Simulation summary

Compound & Symmetry & Case & experimental value & Functional & Remark & Result \\
\hline
CaBiO$_3$ (calcium bismuth oxide) & R3 & holes & - & r²SCAN with spin–orbit coupling & The holes are so heavy that they may hop rather than move in bands, which the calculation assumes & highest power factor over relaxation time (300 K) 10 ×10¹⁰ W/(m K² s); highest power factor over relaxation time (600 K) 11 ×10¹⁰ W/(m K² s); highest power factor over relaxation time (900 K) 10 ×10¹⁰ W/(m K² s) \\
geikielite (MgTiO$_3$) & - & - & bulk modulus 161 GPa (single crystal, high-pressure single-crystal X-ray diffraction) & r²SCANh & - & bulk modulus 184 GPa \\
SrFe$_2$As$_2$ (strontium iron arsenide) & I4/mmm & - & ordered moment 0.94 μB (for Fe) & vdW-DF3-opt2 & - & spin moment of Fe 1.55 μB \\
NaHTe & C2 & - & - & EV93 & - & calculated band gap 2.77 eV \\
SrTa$_2$O$_6$ (strontium tantalum oxide) & C2/m & holes & - & r²SCAN with spin–orbit coupling & - & Seebeck coefficient at 600 K (doping 1e+18 per cm³) 803 μV/K; Seebeck coefficient at 600 K (doping 1e+19 per cm³) 605 μV/K; Seebeck coefficient at 600 K (doping 1e+20 per cm³) 408 μV/K; Seebeck coefficient at 600 K (doping 1e+21 per cm³) 222 μV/K \\
ZrMoZn$_4$ intermetallic & F$\bar{4}$3m & +1% biaxial strain in the (111) plane, other dimensions held & - & HSE06 & - & lowest optical phonon at the zone centre (negative if imaginary) 90.04 cm⁻¹ \\
Ni$_2$Ge (nickel germanide) & Pnma & spin-orbit: if heavy & - & phonons alone in r²SCAN, at 300 K & - & phonon-limited resistivity at 300 K in r2SCAN, with any correction for spin-orbit coupling 22.05 μΩ cm; mean free path of electrons at 300 K in r2SCAN, with any correction for spin-orbit coupling 6.4 nm \\
V$_2$Mo$_2$O$_{11}$ (vanadium molybdenum oxide) & R$\bar{3}$m & - & - & r²SCAN+rVV10 & - & elastic constant (C11) 181 GPa; elastic constant (C12) 89.4 GPa; elastic constant (C13) 35.2 GPa; elastic constant (C33) 54.5 GPa; elastic constant (C44) 24.2 GPa; elastic constant (C14) -10.6 GPa \\
LiTiAl$_6$ intermetallic & Fm$\bar{3}$m & - & - & r²SCAN & - & magnetic moment 0.00 μB per atom \\
NbSe$_2$–WS$_2$ monolayer interface & - & - & - & r²SCAN+rVV10 with HSE06 band edges & this method failed a lab check: a barrier's change between two contacts, against spectra & electron barrier 1.731 eV; hole barrier 0.336 eV \\
Sn$_3$TeSe$_6$ & P2$_1$/m & - & - & r²SCAN+rVV10 & - & electrons per atom (filled shells, Sn 5s) 1.7; band centre from the Fermi level (filled shells, Sn 5s) -6.47 eV; electrons per atom (filled shells, Sn 5p) 1.9; electrons per atom (filled shells, Te 5s) 1.9; band centre from the Fermi level (filled shells, Te 5s) -12.25 eV; electrons per atom (filled shells, Te 5p) 3.3 \\
MgCoCuO$_3$ (magnesium cobalt copper oxide) & Pmn2$_1$ & - & - & LDA & doubtful & spin polarisation near the Fermi level -47.30 % \\
Sr$_3$Ga$_{10}$GeO$_{20}$ & C2/m & - & - & r²SCAN & - & electron mass (along b) 0.33 m_e; electron mass (at 5° from c) 0.34 m_e; electron mass (at 5° from the normal to the bc plane) 0.36 m_e \\
Tm$_6$CoBi$_2$ intermetallic & P$\bar{6}$2m & (10$\bar{1}$0) face & - & r²SCAN & - & surface energy 0.90 J/m² \\
K$_6$NpO$_6$ (potassium neptunium oxide) & R$\bar{3}$ & 237Np Mössbauer spectrum & - & r²SCAN & - & isomer shift against NpAl2 (Np) -59 mm/s \\
LiPdCrO4 & Imma & - & - & HSE06 & - & sizes of the largest moments within atomic spheres (Cr) 2.44 μB \\